Simulation summary

Within TM, SrCoCdGa<sub>2</sub> in P4/mmm (using the SrCoZnGa<sub>2</sub> cell parameters) is found to have a computed bandgap of 0.00 eV.
SrYO(BO<sub>3</sub>) in Pnma (600 K) was studied in r2SCAN meta-GGA, where its median free path ℓ of the phonons that carry heat equals 8.2 nm, its κ-weighted median phonon speed equals 2.6 km/s and its median lifetime of heat-carrying phonons equals 2.6 ps.
Within DFT (PBEsol), Mo<sub>2</sub>Ru in I4/mmm (remark: without LO-TO splitting) is found to have a highest-frequency Γ mode without LO–TO splitting of 245 cm^-1.
An Y<sub>Ca</sub>-V<sub>Ca</sub> pair in fluorite calcium fluoride was studied in HSE06 hybrid DFT (remark: the host may rearrange around Y_Ca–v_Ca(+1)), where its E(+1/0) - E<sub>VBM</sub> equals 1.27 eV and its donor ionization energy (+1/0) equals 8.18 eV.
Within SCAN, Heusler TiFe<sub>2</sub>Sn is found to have an average volume per atom of 13.4 Å³/atom. In the lab, TiFe2Sn (Fm-3m) shows a volume of 13.96 Å³/atom (diffraction).
The N<sub>Al</sub> defect in Al<sub>11</sub>O<sub>15</sub>N in P1 (Wyck. 1a, frac. coords. 0.52 0.24 0.86, most defect-favoring growth limit) was studied in r2SCAN with HSE06 band edges (remark: further charges may be stable), where its E<sub>form</sub> at the VBM (q = +1) equals 6.66 eV, its E<sub>form</sub> at the VBM (q = 0) equals 7.76 eV, its E<sub>form</sub> at the VBM (q = -1) equals 11.08 eV, its E<sub>form</sub> at the VBM (q = -2) equals 14.51 eV and its E<sub>form</sub> at the VBM (q = -3) equals 19.00 eV.
Within r2SCAN meta-GGA, ScPd2Si3 in C2/m is found to have an unscreened Drude plasma energy of 3.88 eV, an unscreened plasma energy (minimum over polarisation directions) of 2.81 eV, a lowest plasmon frequency of 17.83 eV, a solar absorptivity of the opaque material of 45 %, a visible light transmittance of a 10 nm film of 26 % and an energy width ΔE of the hyperbolic window of 0.00 eV.
The Li<sub>Mg</sub> defect in MgHgTe<sub>2</sub> in I-42d was studied in DD-RSH-CAM, where its E(+1/−1) - E<sub>VBM</sub> equals 0.44 eV and its E<sub>CBM</sub> - E(+1/−1) equals 1.58 eV.
Within DFT (PBEsol), Cd_{Ni} in Fe2PtNiN in P4/mmm (1/6 substitution) is found to have an energy of substitution of 1.52 eV.
In<sub>3</sub>Ga<sub>2</sub>Al<sub>2</sub>P<sub>7</sub> in R3m was studied in PET-OMat-S+D3(BJ) (machine-learned potential) (remark: without LO-TO splitting), where its highest-frequency Γ mode without LO–TO splitting equals 454 cm^-1.
GaGe in Cm was studied in optPBE-vdW, where its D(E) averaged from about 0.2 eV below to about 0.2 eV above E<sub>F</sub> equals 0.245 states/eV per atom and its mean Fermi velocity ⟨v<sub>F</sub>⟩ equals 9.540 10⁵ m/s.
orthorhombic calcium titanate in Pnma was studied in PBEsol, harmonic, where its lowest non-acoustic phonon frequency at Γ using the PBEsol functional (negative values denote imaginary modes) equals 32 cm^-1, its highest zone-centre vibrational frequency in PBEsol neglecting LO–TO splitting equals 798 cm^-1, its PBEsol frequency of the softest cell-doubling mode (negative values denote imaginary modes) equals 62 cm^-1, its largest imaginary phonon frequency from PBEsol (shown as negative, 0 if none) equals 0 cm^-1, its maximum phonon frequency (PBEsol) equals 798 cm^-1 and its PBEsol mean phonon frequency ⟨ω⟩ equals 338 cm^-1.
Within SCAN, hexagonal close-packed osmium is found to have a bulk modulus of 465 GPa. When it is measured, the bulk modulus is 400 GPa (hcp, approximate value).
K<sub>2</sub>Zn<sub>2</sub>ZrS<sub>5</sub> in Cmcm (elements: K and Zn) was studied in r2SCAN meta-GGA, where its lowest K–Zn antisite pair formation energy equals 2.47 eV.
Within r2SCAN meta-GGA, MgNb<sub>2</sub>S<sub>4</sub> in Pnnm is found to have a stiffness coefficient c<sub>11</sub> of 204 GPa, a stiffness coefficient c<sub>12</sub> of 47.2 GPa, a stiffness coefficient c<sub>13</sub> of 57.9 GPa, a stiffness coefficient c<sub>22</sub> of 147 GPa, a stiffness coefficient c<sub>23</sub> of 44.6 GPa and a stiffness coefficient c<sub>33</sub> of 206 GPa.
Within HSE06 hybrid DFT, VInAsF<sub>6</sub> in P3 is found to have a lowest optical phonon frequency at Γ (imaginary shown as negative) of 78.32 cm^-1.